SrPdPt2Ge2 in P-3m1 by r2SCAN -> field gradient Vzz (Sr) -2.43 ×10²¹ V/m², field gradient's asymmetry (Sr) 0.00, quadrupole coupling size (Sr) 18.0 MHz, highest NQR line (Sr) 2.99 MHz, field gradient Vzz (Pd) 2.71 ×10²¹ V/m², field gradient's asymmetry (Pd) 0.00
K2AgSb in Cmcm by r2SCAN+rVV10 -> field gradient Vzz (K) -1.00 ×10²¹ V/m², field gradient's asymmetry (K) 0.56, quadrupole coupling size (K) 1.46 MHz, highest NQR line (K) 0.768 MHz, field gradient Vzz (Ag) -18.6 ×10²¹ V/m², field gradient's asymmetry (Ag) 0.17
Pd7P2Te in I4/mmm by r2SCAN -> field gradient Vzz (P) 0.93 ×10²¹ V/m², field gradient's asymmetry (P) 0.00, field gradient Vzz (Te) 11.3 ×10²¹ V/m², field gradient's asymmetry (Te) 0.00
Y4RuPt in C2/c by r2SCAN -> field gradient Vzz (Ru) -13.8 ×10²¹ V/m², field gradient's asymmetry (Ru) 0.39, quadrupole coupling size (Ru) 153 MHz, highest NQR line (Ru) 44.7 MHz
LiBe4P3 in R-3m by r2SCAN -> field gradient Vzz (Li) -0.011 ×10²¹ V/m², field gradient's asymmetry (Li) 0.00, quadrupole coupling size (Li) 0.010 MHz, highest NQR line (Li) 0.005 MHz
Na2SrSnS4 in R3c by r2SCAN -> field gradient Vzz (Sr) 2.94 ×10²¹ V/m², field gradient's asymmetry (Sr) 0.57, quadrupole coupling size (Sr) 21.7 MHz, highest NQR line (Sr) 3.52 MHz, field gradient Vzz (Sn) 4.58 ×10²¹ V/m², field gradient's asymmetry (Sn) 0.98
EuSn3 in Pm-3m by r2SCAN -> field gradient Vzz (Sn) 14.9 ×10²¹ V/m², field gradient's asymmetry (Sn) 0.06
Cs6PbS4 in P63mc by r2SCAN+rVV10 -> field gradient Vzz (Pb) -5.41 ×10²¹ V/m², field gradient's asymmetry (Pb) 0.00
CsIn2Br3 in Pmc21 by r2SCAN+rVV10 -> field gradient Vzz (Cs) -2.46 ×10²¹ V/m², field gradient's asymmetry (Cs) 0.74, quadrupole coupling size (Cs) 0.204 MHz, highest NQR line (Cs) 0.041 MHz
Ni2ZrGa in P63/mmc by r2SCAN -> field gradient Vzz (Ni) -2.79 ×10²¹ V/m², field gradient's asymmetry (Ni) 0.00, quadrupole coupling size (Ni) 10.9 MHz, highest NQR line (Ni) 5.47 MHz, field gradient Vzz (Zr) -5.47 ×10²¹ V/m², field gradient's asymmetry (Zr) 0.00
La3InSn4 in Fmm2 by r2SCAN -> field gradient Vzz (In) 5.64 ×10²¹ V/m², field gradient's asymmetry (In) 0.11, quadrupole coupling size (In) 105 MHz, highest NQR line (In) 17.5 MHz
Ra2LuIrO6 in Fm-3m by r2SCAN -> field gradient Vzz (Ra) 0.00 ×10²¹ V/m², field gradient Vzz (Lu) 0.00 ×10²¹ V/m², field gradient Vzz (Ir) 0.00 ×10²¹ V/m², field gradient Vzz (O) 8.03 ×10²¹ V/m², field gradient's asymmetry (O) 0.00, quadrupole coupling size (O) 4.97 MHz
6H-perovskite Ba3CoSb2O9 by r2SCAN+U -> field gradient Vzz (Co) 8.43 ×10²¹ V/m², field gradient's asymmetry (Co) 0.00, quadrupole coupling size (Co) 85.6 MHz, highest NQR line (Co) 18.3 MHz, field gradient Vzz (Sb) 1.60 ×10²¹ V/m², field gradient's asymmetry (Sb) 0.07
Nb6IrPt in Pm-3 by r2SCAN -> field gradient Vzz (Nb) 8.56 ×10²¹ V/m², field gradient's asymmetry (Nb) 0.32, quadrupole coupling size (Nb) 66.2 MHz, highest NQR line (Nb) 10.9 MHz, field gradient Vzz (Ir) 0.00 ×10²¹ V/m², field gradient Vzz (Pt) 0.00 ×10²¹ V/m²
Rb3TlI4 in I4/mmm by r2SCAN+rVV10 -> field gradient Vzz (Tl) -2.89 ×10²¹ V/m², field gradient's asymmetry (Tl) 0.00
MnScPaO6 in P312 by r2SCAN+U -> field gradient Vzz (Mn) -0.30 ×10²¹ V/m², field gradient's asymmetry (Mn) 0.00, quadrupole coupling size (Mn) 2.37 MHz, highest NQR line (Mn) 0.712 MHz, field gradient Vzz (Sc) 2.19 ×10²¹ V/m², field gradient's asymmetry (Sc) 0.00
NbCo2Pd in P4/mmm by r2SCAN -> field gradient Vzz (Nb) 0.11 ×10²¹ V/m², field gradient's asymmetry (Nb) 0.00, quadrupole coupling size (Nb) 0.840 MHz, highest NQR line (Nb) 0.140 MHz, field gradient Vzz (Co) -0.62 ×10²¹ V/m², field gradient's asymmetry (Co) 0.44
Ca3Au2Zn in Pnma by r2SCAN -> field gradient Vzz (Zn) 5.40 ×10²¹ V/m², field gradient's asymmetry (Zn) 0.03, quadrupole coupling size (Zn) 15.9 MHz, highest NQR line (Zn) 4.78 MHz
NbRuB3 in Cmcm by r2SCAN -> field gradient Vzz (Nb) 5.70 ×10²¹ V/m², field gradient's asymmetry (Nb) 0.41, quadrupole coupling size (Nb) 44.1 MHz, highest NQR line (Nb) 7.25 MHz, field gradient Vzz (Ru) -4.67 ×10²¹ V/m², field gradient's asymmetry (Ru) 0.86
C10H14BrN3O2 in Cc by r2SCAN+rVV10 -> field gradient Vzz (Br) -5.94 ×10²¹ V/m², field gradient's asymmetry (Br) 0.53, quadrupole coupling size (Br) 44.3 MHz, highest NQR line (Br) 23.2 MHz
ScCo2NiC in P4/mmm by r2SCAN -> field gradient Vzz (Sc) -0.48 ×10²¹ V/m², field gradient's asymmetry (Sc) 0.00, quadrupole coupling size (Sc) 2.57 MHz, highest NQR line (Sc) 0.551 MHz, field gradient Vzz (Co) 4.38 ×10²¹ V/m², field gradient's asymmetry (Co) 0.36
AgMg3(CO3)4 in C2 by r2SCAN -> field gradient Vzz (Ag) -11.0 ×10²¹ V/m², field gradient's asymmetry (Ag) 0.57
LiSbOS in Pca21 by r2SCAN+rVV10 -> field gradient Vzz (Li) 0.31 ×10²¹ V/m², field gradient's asymmetry (Li) 0.10, quadrupole coupling size (Li) 0.302 MHz, highest NQR line (Li) 0.151 MHz, field gradient Vzz (Sb) -33.9 ×10²¹ V/m², field gradient's asymmetry (Sb) 0.42
FeTe2 in Pa-3 by r2SCAN -> field gradient Vzz (Fe) 10.3 ×10²¹ V/m², field gradient's asymmetry (Fe) 0.03, field gradient Vzz (Te) 46.7 ×10²¹ V/m², field gradient's asymmetry (Te) 0.01 [expt.: FeTe2 (Pnnm): field gradient asymmetry 0.2 (for Fe, give or take 0.1, at 4.2 K, by Mössbauer spectroscopy in a field, on a polycrystal)]